Calculated properties

We ran DFT-PBEsol on wolfram (W) and found that its B_0 is 326 GPa. As measured, it has a bulk modulus of 310 GPa (soft). We ran r²SCAN+rVV10 on Ge substituting for Ga in MgLaPd2Ga (I-4m2) (1 in 5) and found that its substitution energy E_sub is 0.1 eV. When Ba2Cu2US5 (C2/m) is calculated with r²SCAN shifted to the HSE06 gap, the long-wavelength limit of the optical refractive index n_∞ is 2.50, the optical dielectric constant is 6.24, the refractive index n (λ = 589 nm) is 2.82, the long-wavelength refractive-index anisotropy is 0.200, the birefringence (λ = 589 nm) is 0.399 and the photon energy at which the direct absorption coefficient reaches 1 μm⁻¹ is 1.88 eV. When Nb4Ni4Si7 (I4/mmm, No. 139) is calculated with DFT-r2SCAN, the root-mean-square displacement of Nb along one axis at 0 K is 0.033 Å, the root-mean-square displacement of Ni along one axis at 0 K is 0.039 Å and the root-mean-square displacement of Si along one axis at 0 K is 0.046 Å. When Ca2PdSn6 (Amm2, No. 38) is calculated with DFT-r2SCAN, the Pd 4d orbital occupancy per atom is 9.4, the occupied Pd 4d band center relative to the Fermi level is -3.50 eV, the Sn 5s orbital occupancy per atom is 1.5, the occupied Sn 5s band center relative to the Fermi level is -7.17 eV, the Sn 5p orbital occupancy per atom is 2.8 and the occupied Sn 5p band center relative to the Fermi level is -2.58 eV. We ran r²SCAN with HSE06 band edges on Mo2B/diamond(100) (remark: this method failed its lab check) and found that its electron Schottky barrier is 4.18 eV and its hole Schottky barrier is 1.12 eV. When P4/mmm MnIr(110)/Fm-3m LaN(100) is calculated with r²SCAN+rVV10 with HSE06 band edges (remark: this method failed a lab check: a barrier's change between two metals on one substrate), the electron Schottky barrier is -0.24 eV and the hole Schottky barrier is 0.88 eV. When ordered LaGe0.5Si0.5 (Amm2, No. 38) is calculated with DFT-r2SCAN, the B_0 is 66 GPa. We ran DFT-HSE06 on a neutral Ge monovacancy (V_Ge) in Ag2HgGeS2Te2 (Fmm2, No. 42) (32 atoms/cell) and found that its mean density of states in a window of roughly ±0.4 eV centred on E_F is 0.299 states/eV per atom. When Y5FeAg2 (Pbam, No. 55) is calculated with DFT-r2SCAN, the V/N is 26 Å^3/atom. When Ir2PtCuAl4 (C222) is calculated with MACE-MPA-0 (machine-learned potential), the wavenumber of the lowest-lying optical phonon at the Brillouin zone centre (negative if imaginary) is 62.27 1/cm. When Sc3Cu2Zn (P4/mmm) (-1% uniaxial strain along [110]) is calculated with DFT-r2SCAN, the mean density of states in a window of roughly ±0.2 eV centred on E_F is 0.627 states/eV per atom, the elastic strain energy is 0.537 meV per atom and the uniaxial stress (tension positive) is -1.251 GPa. We ran DFT-r2SCAN on AuInCr4S8 (F-43m, No. 216) and found that its average Au vibrational frequency ω_av is 54 1/cm, its average In vibrational frequency ω_av is 131 1/cm, its average Cr vibrational frequency ω_av is 234 1/cm and its average S vibrational frequency ω_av is 274 1/cm. When a two-dimensional (2D) nanosheet of InGeTe3 (P-31m, No. 162) (layer count 1) is calculated with rVV10, the enthalpy of formation is -0.1 eV/atom. When a (1 2 0)-oriented surface of Ta4Rh5Sb5 (I-4, No. 82) (top layer Ta4Rh5Sb5, then Ta4Rh5Sb5) is calculated with DFT-r2SCAN, the outward relaxation of surface Ta atoms relative to the slab center is -0.13 Å. We ran DFT-r2SCAN on AlSb (Pa-3) and found that its ν_VRH is 0.223, its Vickers hardness H_V from an empirical formula is 5.607 GPa, its aggregate compressional wave velocity V_P is 4.775 km s⁻¹, its shear sound speed (polycrystalline) is 2.853 km s⁻¹ and its Debye temperature (elastic) is 313.1 K. In the lab, AlSb (F-43m) shows a Knoop hardness of 4 GPa, a longitudinal speed of sound of 4.91 km/s and a transverse speed of sound of 2.84 km/s. In the lab, AlSb (zincblende, F-43m) shows a Poisson's ratio of 0.33 and a Debye temperature of 292 K (300 K).